compound & symmetry & case & measured & method & remark & result \\
\hline
monoclinic CrTe$_{2}$I & C2/m & isolated sheet, 2 layers & - & HISS & - & surface EA 4.55 eV \\
Tl(0001) on top of HfO$_{2}$(111) (baddeleyite type) & - & - & - & r2SCAN+rVV10 with HSE06 band edges & - & Φ$_{Bn}$ 1.26 eV \\
hexagonal W$_{2}$N & P6$_{3}$/mmc & isolated Cu impurity & - & r2SCAN meta-GGA & it replaces W & enthalpy of dissolution per solute atom at saturation 0.87 eV; ΔV -2.4 Å³ per solute atom \\
monoclinic Cu$_{2}$Mg$_{10}$Zn$_{13}$Te$_{24}$ & Pm & - & - & r2SCAN meta-GGA & - & calculated band-gap energy 1.68 eV \\
monoclinic LiAg$_{3}$Te$_{2}$ & C2/m & - & - & r2SCAN meta-GGA & - & formation energy -0.33 eV/atom \\
tetragonal Cu$_{6}$TiNbS$_{8}$ & P$\bar{4}$m2 & - & - & r2SCAN meta-GGA & - & number of 3d electrons per copper atom in filled states 9.6; band center ε_3d − E$_{F}$ of occupied Cu states -2.03 eV; number of 3d electrons per titanium atom in filled states 3.0; band center ε_3d − E$_{F}$ of occupied Ti states -2.42 eV; number of 4d electrons per niobium atom in filled states 4.2; number of 3p electrons per sulfur atom in filled states 4.7 \\
trigonal Sc$_{2}$Mg$_{7}$ & P$\bar{3}$1m & - & - & r2SCAN meta-GGA & - & net spin moment 0.00 μ_B/atom \\
tetragonal SrMg$_{9}$Pt$_{2}$ & I4$_{1}$/amd & - & - & r2SCAN meta-GGA & - & reflectance at 450 nm 66 %; reflectance at 550 nm 72 %; reflectance at 633 nm 74 %; reflectance at 650 nm 74 % \\
monoclinic TlSbF$_{4}$ & P2$_{1}$/c & - & - & r2SCAN meta-GGA & - & number of 5p electrons per antimony atom in filled states 1.2; Sb 5p-band center vs. VBM (occupied states) -3.91 eV; number of 2p electrons per fluorine atom in filled states 5.6; F 2p-band center vs. VBM (occupied states) -3.49 eV \\
orthorhombic PdAuNiIn & Pmmm & - & - & WC & - & DOS within ~0.2 eV of E$_{F}$ 0.274 states/eV per atom; Fermi velocity averaged over the Fermi surface 4.118 10⁵ m/s \\
trigonal TaSn$_{2}$S$_{3}$Se$_{3}$ & P3m1 & - & - & optB88-vdW & doubtful: it includes the strain energy of another functional's geometry & formation energy -0.58 eV/atom \\
La$_{2}$TiO$_{5}$(100) on top of Si(110), lattice match 4 & - & - & - & r2SCAN+rVV10 with HSE06 band edges & - & hole barrier from La$_{2}$TiO$_{5}$ into Si -3.73 eV; electron barrier from Si into La$_{2}$TiO$_{5}$ 0.245 eV \\
tetragonal ScFe$_{2}$NiC & P4/mmm & - & - & r2SCAN meta-GGA & - & net spin moment 0.00 μ_B/atom \\
hexagonal HfZrAl & P6$_{3}$/mmc & - & - & r2SCAN meta-GGA & - & size of the Zr NMR quadrupolar coupling C$_{Q}$ 12.9 MHz; highest Zr NQR frequency 3.86 MHz; V$_{zz}$ at the Al nucleus 0.72 ×10²¹ V/m²; Al-site field-gradient asymmetry parameter 0.00; size of the Al NMR quadrupolar coupling C$_{Q}$ 2.55 MHz; highest Al NQR frequency 0.764 MHz \\
monoclinic Ca$_{2}$Mn$_{3}$O$_{8}$ & C2/m & - & volume 11.53 Å³/atom (diffraction) & DFT (PBEsol) & not the ground state & cell volume per atom 11.3 Å3/atom \\
hexagonal KGeAs & P6$_{3}$mc & - & - & HSE06 hybrid DFT & - & calculated minimum direct energy gap 0.94 eV \\
orthorhombic ordered Sr$_{0.5}$Ca$_{1.5}$Si & Pmc2$_{1}$ & - & - & r2SCAN meta-GGA & - & hole effective mass along the c axis 0.30 m₀; a-axis hole mass m$_{h}$,a 1.9 m₀; b-axis hole effective mass 3.6 m₀ \\
A15 Ti$_{3}$Ir & Pm$\bar{3}$n & - & band gap 0 eV (a metal, no gap) & r2SCAN meta-GGA & - & calculated band-gap energy 0.00 eV \\
rhombohedral Ba$_{2}$Sr(BO$_{3}$)$_{2}$ & R$\bar{3}$m & - & - & r2SCAN meta-GGA & - & root-mean-square displacement of barium along the c axis at 298 K 0.114 Å; root mean square atomic displacement (Ba, ⊥ c, 298 K) 0.090 Å; root-mean-square displacement of strontium along the c axis at 298 K 0.084 Å; root mean square atomic displacement (Sr, ⊥ c, 298 K) 0.084 Å; root-mean-square displacement of boron along the c axis at 298 K 0.094 Å; root mean square atomic displacement (B, ⊥ c, 298 K) 0.084 Å \\
monoclinic NbS$_{3}$ & P2$_{1}$/c & O-for-S substitution ($\mathrm{O_{S}}$), site 4e at 0.38 0.16 0.59 & - & r2SCAN+rVV10 with HSE06 band edges & - & unpaired electron count at charge +1 1; unpaired electron count at charge -1 1 \\
tetragonal MgHfRhIn & P4mm & - & - & r2SCAN meta-GGA & - & reflectance at 450 nm 51 %; reflectance at 550 nm 53 %; reflectance at 633 nm 59 %; reflectance at 650 nm 59 % \\
orthorhombic ScOBr & Pmmn & at 300 K & - & r2SCAN+rVV10 & - & frequency at which the normalised accumulated lattice thermal conductivity reaches 50% 111 cm-1; frequency at which the normalised accumulated lattice thermal conductivity reaches 90% 419 cm-1 \\
ZrRhCuSn & F-43m & - & - & r2SCAN meta-GGA & - & mean Bader effective charge Q$_{B}$ of Zr 1.56 e; mean Bader effective charge Q$_{B}$ of Rh -1.29 e; mean Bader effective charge Q$_{B}$ of Cu -0.28 e; mean Bader effective charge Q$_{B}$ of Sn 0.01 e \\
GeV2F12 & R-3 & - & - & r2SCAN+U+rVV10 & - & energy per unit area required to peel a layer from the bulk 14.8 meV/Å² \\